| Formula | Symmetry | Theory | Remark | Ratio of bulk modulus to shear modulus | Longitudinal sound velocity [km s⁻¹] | Shear-wave speed c_s [km s⁻¹] | Average sound speed v_avg [km s⁻¹] | Debye temperature T_D [K] | κ_L,min [W m-1 K-1] | measured |
|---|---|---|---|---|---|---|---|---|---|---|
| monoclinic CoC4O4·4H2O | C2/c | r2SCAN+U+rVV10 | - | 2.95 | 4.67 | 2.26 | 2.54 | 362 | 1.2 | - |
| trigonal La2Pd6Ga | P-3m1 | DFT (r2SCAN) | metallic, and in good metals electrons carry most of the heat | 3.13 | 4.17 | 1.97 | 2.22 | 248 | 0.63 | - |
| orthorhombic HfO2 | Pbca | DFT (r2SCAN) | - | 2.10 | 6.03 | 3.26 | 3.63 | 479 | 1.4 | HfO2 (P21/c): Debye temperature 484 K (polycrystal, from elastic constants, from sonic-resonance elastic moduli) |
| orthorhombic FePd6Al | Cmmm | DFT (r2SCAN) | metallic, and in good metals electrons carry most of the heat | 3.06 | 4.94 | 2.36 | 2.65 | 323 | 0.90 | - |
| monoclinic Y3Sc7 | C2/m | DFT (r2SCAN) | metallic, and in good metals electrons carry most of the heat | 1.68 | 4.98 | 2.87 | 3.19 | 313 | 0.65 | - |
| orthorhombic YIrSi2 | Cmcm | DFT (r2SCAN) | metallic, and in good metals electrons carry most of the heat | 3.14 | 5.08 | 2.40 | 2.70 | 307 | 0.80 | - |
| TiTeSe | P3m1 | r2SCAN+rVV10 | metallic, and in good metals electrons carry most of the heat | 1.51 | 3.29 | 1.95 | 2.16 | 221 | 0.47 | - |
| triclinic BaCa2Ge3O9 | P-1 | DFT (r2SCAN) | - | 2.08 | 5.40 | 2.92 | 3.26 | 400 | 1.1 | - |
| cubic HfNiCu4 | F-43m | DFT (r2SCAN) | metallic, and in good metals electrons carry most of the heat | 2.60 | 4.94 | 2.49 | 2.79 | 356 | 1.0 | - |
| orthorhombic Ca3PdGe3 | Cmcm | DFT (r2SCAN) | metallic, and in good metals electrons carry most of the heat | 1.66 | 4.93 | 2.85 | 3.16 | 334 | 0.74 | - |
| NdTe3 | Cmcm | r2SCAN+rVV10 | metallic, and in good metals electrons carry most of the heat | 1.81 | 3.33 | 1.88 | 2.09 | 198 | 0.40 | - |
| orthorhombic V4Mn3Co | Pmmm | DFT (r2SCAN) | metallic, and in good metals electrons carry most of the heat | 1.01 | 5.62 | 3.67 | 4.02 | 514 | 1.3 | - |
| monoclinic KAg2PSeS3 | Cm | DFT (r2SCAN) | - | 2.93 | 3.75 | 1.82 | 2.04 | 212 | 0.50 | - |
| orthorhombic La2WO6 | P2_12_12_1 | DFT (r2SCAN) | - | 2.52 | 5.12 | 2.61 | 2.93 | 354 | 0.95 | - |
| tetragonal Mg15In4Sn | P4/mmm | DFT (r2SCAN) | metallic, and in good metals electrons carry most of the heat | 1.91 | 4.68 | 2.60 | 2.90 | 307 | 0.70 | - |
| trigonal TlVTeO6 | P312 | DFT (r2SCAN) | - | 2.49 | 3.98 | 2.04 | 2.28 | 272 | 0.72 | - |
| double perovskite Sr2YRuO6 | - | DFT (r2SCAN) | - | 2.08 | 6.63 | 3.59 | 4.00 | 498 | 1.3 | - |
| monoclinic Fe3Ni4Ir | C2/m | DFT (r2SCAN) | metallic, and in good metals electrons carry most of the heat | 2.33 | 5.64 | 2.95 | 3.30 | 434 | 1.3 | - |
| V5CrRu2 | I4/mmm | DFT (r2SCAN) | metallic, and in good metals electrons carry most of the heat | 1.98 | 6.62 | 3.64 | 4.06 | 514 | 1.4 | - |
| monoclinic Ba6Pd2Au | C2/m | r2SCAN+rVV10 | metallic, and in good metals electrons carry most of the heat | 2.18 | 2.06 | 1.10 | 1.23 | 102 | 0.19 | - |
| rhombohedral Ti2Se2S | R-3m | r2SCAN+rVV10 | metallic, and in good metals electrons carry most of the heat | 1.59 | 4.36 | 2.55 | 2.83 | 315 | 0.74 | - |
| hexagonal Ti4C3S | P6_3/mmc | DFT (r2SCAN) | metallic, and in good metals electrons carry most of the heat | 1.32 | 9.61 | 5.90 | 6.52 | 865 | 2.4 | - |
| monoclinic SrCdB2O5 | C2/c | DFT (r2SCAN) | - | 2.53 | 5.52 | 2.81 | 3.15 | 411 | 1.2 | - |
| orthorhombic Ru3Al2Si | Cmmm | DFT (r2SCAN) | metallic, and in good metals electrons carry most of the heat | 1.84 | 7.10 | 3.99 | 4.44 | 564 | 1.5 | - |